compound & symmetry & lab value & functional & result \\
\hline
ZnFeGe2O6 & C2/c & - & r²SCAN+U & field gradient Vzz (Ge) -9.63 ×10²¹ V/m²; field gradient's asymmetry (Ge) 0.38; quadrupole coupling size (Ge) 45.6 MHz; highest NQR line (Ge) 7.52 MHz \\
Mg2Cu4Au3 & C2/m & - & r²SCAN & field gradient Vzz (Mg) 0.68 ×10²¹ V/m²; field gradient's asymmetry (Mg) 0.11; quadrupole coupling size (Mg) 3.28 MHz; highest NQR line (Mg) 0.982 MHz \\
AcO4RbSi & P2_1/m & - & r²SCAN & field gradient Vzz (Si) -1.94 ×10²¹ V/m²; field gradient's asymmetry (Si) 0.40 \\
FeMn2O4 & C2/m & - & r²SCAN+U & field gradient Vzz (Fe) -1.00 ×10²¹ V/m²; field gradient's asymmetry (Fe) 0.11 \\
CGe2Mo2Sc2 & C2/m & - & r²SCAN & field gradient Vzz (Sc) 1.78 ×10²¹ V/m²; field gradient's asymmetry (Sc) 0.53; quadrupole coupling size (Sc) 9.46 MHz; highest NQR line (Sc) 1.97 MHz; field gradient Vzz (Mo) -12.4 ×10²¹ V/m²; field gradient's asymmetry (Mo) 0.14 \\
Sb3Si3Y10 & P-62m & - & r²SCAN & field gradient Vzz (Si) 2.57 ×10²¹ V/m²; field gradient's asymmetry (Si) 0.20; field gradient Vzz (Sb) 9.58 ×10²¹ V/m²; field gradient's asymmetry (Sb) 0.25; quadrupole coupling size (Sb) 126 MHz; highest NQR line (Sb) 37.3 MHz \\
AcC2NaO6 & Pmc2_1 & - & r²SCAN & field gradient Vzz (Na) 0.91 ×10²¹ V/m²; field gradient's asymmetry (Na) 0.94; quadrupole coupling size (Na) 2.30 MHz; highest NQR line (Na) 1.31 MHz; field gradient Vzz (Ac) 3.50 ×10²¹ V/m²; field gradient's asymmetry (Ac) 0.58 \\
Ni3Sn & Pmmn & - & r²SCAN & field gradient Vzz (Sn) -1.71 ×10²¹ V/m²; field gradient's asymmetry (Sn) 0.32 \\
BaZn & R-3m & - & r²SCAN+rVV10 & field gradient Vzz (Zn) 6.83 ×10²¹ V/m²; field gradient's asymmetry (Zn) 0.00; quadrupole coupling size (Zn) 20.2 MHz; highest NQR line (Zn) 6.05 MHz \\
CaCuGa2Ni & I-4m2 & - & r²SCAN & field gradient Vzz (Ga) 3.58 ×10²¹ V/m²; field gradient's asymmetry (Ga) 0.67; quadrupole coupling size (Ga) 14.8 MHz; highest NQR line (Ga) 7.94 MHz \\
Ti6WZn5 & Cmmm & - & r²SCAN & field gradient Vzz (W) 3.80 ×10²¹ V/m²; field gradient's asymmetry (W) 0.39 \\
F11ZnZr2 & C2/c & - & r²SCAN & field gradient Vzz (Zn) 0.83 ×10²¹ V/m²; field gradient's asymmetry (Zn) 0.53; quadrupole coupling size (Zn) 2.46 MHz; highest NQR line (Zn) 0.703 MHz; field gradient Vzz (Zr) 9.18 ×10²¹ V/m²; field gradient's asymmetry (Zr) 0.28 \\
Si2Y3Zn4 & C2/m & - & r²SCAN & field gradient Vzz (Si) -1.38 ×10²¹ V/m²; field gradient's asymmetry (Si) 0.58 \\
AgMnCrCl6 & P-31c & - & r²SCAN+U & field gradient Vzz (Ag) -1.43 ×10²¹ V/m²; field gradient's asymmetry (Ag) 0.00; field gradient Vzz (Mn) 0.96 ×10²¹ V/m²; field gradient's asymmetry (Mn) 0.00; quadrupole coupling size (Mn) 7.67 MHz; highest NQR line (Mn) 2.30 MHz \\
Ga5PtY & P4/mmm & - & r²SCAN & field gradient Vzz (Y) -0.61 ×10²¹ V/m²; field gradient's asymmetry (Y) 0.00 \\
Ba2In4PdPt3 & P-4m2 & - & r²SCAN & field gradient Vzz (Ba) -1.22 ×10²¹ V/m²; field gradient's asymmetry (Ba) 0.59; quadrupole coupling size (Ba) 6.96 MHz; highest NQR line (Ba) 3.67 MHz; field gradient Vzz (Pd) 9.18 ×10²¹ V/m²; field gradient's asymmetry (Pd) 0.00 \\
Ga4PtY & Cmcm & - & r²SCAN & field gradient Vzz (Y) 5.60 ×10²¹ V/m²; field gradient's asymmetry (Y) 0.50 \\
C10H20Cl3NbO2 & P-1 & - & r²SCAN+rVV10 & field gradient Vzz (Nb) 14.3 ×10²¹ V/m²; field gradient's asymmetry (Nb) 0.81; quadrupole coupling size (Nb) 111 MHz; highest NQR line (Nb) 17.4 MHz \\
AgPb2PaS5 & Cmc21 & - & r²SCAN+rVV10 & field gradient Vzz (Ag) -9.46 ×10²¹ V/m²; field gradient's asymmetry (Ag) 0.78; field gradient Vzz (Pa) 24.8 ×10²¹ V/m²; field gradient's asymmetry (Pa) 0.38 \\
Al3AuFe2 & P4/mmm & - & r²SCAN & field gradient Vzz (Fe) 2.38 ×10²¹ V/m²; field gradient's asymmetry (Fe) 0.00 \\
Cu2Mg3 & P-3m1 & - & r²SCAN & field gradient Vzz (Cu) -0.20 ×10²¹ V/m²; field gradient's asymmetry (Cu) 0.00; quadrupole coupling size (Cu) 1.05 MHz; highest NQR line (Cu) 0.525 MHz \\
InPd8Y3 & R3m & - & r²SCAN & field gradient Vzz (In) -0.92 ×10²¹ V/m²; field gradient's asymmetry (In) 0.00; quadrupole coupling size (In) 17.1 MHz; highest NQR line (In) 2.85 MHz \\
C10H14Cl6N4Sn & P-1 & - & r²SCAN+rVV10 & field gradient Vzz (Sn) 0.79 ×10²¹ V/m²; field gradient's asymmetry (Sn) 0.25 \\
Ac3O6Y & R-3 & - & r²SCAN & field gradient Vzz (Ac) -26.9 ×10²¹ V/m²; field gradient's asymmetry (Ac) 0.31 \\
C17H17N3O2S & P2_1 & - & r²SCAN+rVV10 & field gradient Vzz (S) -1.66 ×10²¹ V/m²; field gradient's asymmetry (S) 0.18; quadrupole coupling size (S) 2.79 MHz; highest NQR line (S) 1.40 MHz \\
O3SiV & C2/c & - & r²SCAN+U & field gradient Vzz (Si) -4.05 ×10²¹ V/m²; field gradient's asymmetry (Si) 0.46 \\
tetragonal NaNbO3 & P4/mbm & NaNbO3 (Pmc21): quadrupole coupling 2.1 MHz (for Na, for ²³Na, the larger of two sites, by nuclear magnetic resonance, on a sample made by solid-state synthesis), field gradient asymmetry 0.7 (for Nb, give or take 0.1, by nuclear magnetic resonance) & r²SCAN & field gradient Vzz (Na) 1.08 ×10²¹ V/m²; field gradient's asymmetry (Na) 0.47; quadrupole coupling size (Na) 2.70 MHz; highest NQR line (Na) 1.40 MHz; field gradient Vzz (Nb) 0.35 ×10²¹ V/m²; field gradient's asymmetry (Nb) 0.00 \\
B12H12Sn & C2/c & - & r²SCAN & field gradient Vzz (Sn) 4.96 ×10²¹ V/m²; field gradient's asymmetry (Sn) 0.13 \\
Cm3CoAl3Ge2 & P-62m & - & r²SCAN & field gradient Vzz (Co) 3.28 ×10²¹ V/m²; field gradient's asymmetry (Co) 0.00; quadrupole coupling size (Co) 33.3 MHz; highest NQR line (Co) 7.13 MHz; field gradient Vzz (Al) -2.59 ×10²¹ V/m²; field gradient's asymmetry (Al) 0.04 \\
Tl2SnAs2S6 & P-3 & - & r²SCAN+rVV10 & field gradient Vzz (Tl) -3.06 ×10²¹ V/m²; field gradient's asymmetry (Tl) 0.00; field gradient Vzz (Sn) -1.13 ×10²¹ V/m²; field gradient's asymmetry (Sn) 0.00; field gradient Vzz (As) -19.0 ×10²¹ V/m²; field gradient's asymmetry (As) 0.00 \\
Ba3LaScS6 & R-3c & - & r²SCAN+rVV10 & field gradient Vzz (S) -0.99 ×10²¹ V/m²; field gradient's asymmetry (S) 0.67; quadrupole coupling size (S) 1.65 MHz; highest NQR line (S) 0.887 MHz \\
Ag5CdCl12 & P-1 & - & r²SCAN+rVV10 & field gradient Vzz (Cd) 10.3 ×10²¹ V/m²; field gradient's asymmetry (Cd) 0.24 \\